{"compound": "holmium oxybromide (HoOBr)", "space_group": "P4/nmm", "method": "r2SCAN+D4", "remark": "without LO-TO splitting", "highest zone-center phonon frequency [cm-1]": 566}
{"compound": "Al2GaP2As", "space_group": "I-4m2", "method": "DFT-PBEsol", "formation energy [eV/atom]": -0.46}
{"compound": "TaSiC2", "space_group": "P3m1", "method": "LAK", "remark": "doubtful: it includes the strain energy of another functional's geometry", "formation energy [eV/atom]": 0.05}
{"compound": "BaCu2ThTe4", "space_group": "C2/m", "method": "HSEsol", "calculated band gap [eV]": 0.92}
{"compound": "HfSn2O6", "space_group": "P-31m", "method": "DFT (r2SCAN)", "density [g/cm³]": 7.81, "cohesive energy [eV/atom]": 5.74}
{"compound": "(ICl3O)(Cl2)", "space_group": "Cm", "method": "r2SCAN+D4", "volume [Å³/atom]": 29.0}
{"compound": "zincblende zinc selenide", "space_group": "F-43m", "system": "+1% uniaxial strain along [001]", "method": "DFT (LDA)", "mean electron effective mass [m_e]": 0.08, "observed": "unstrained ZnSe (F-43m): electron mass = 0.13 m_e"}
{"compound": "CsKTeO3", "space_group": "P63", "method": "DFT-PBE", "formation energy [eV/atom]": -1.46}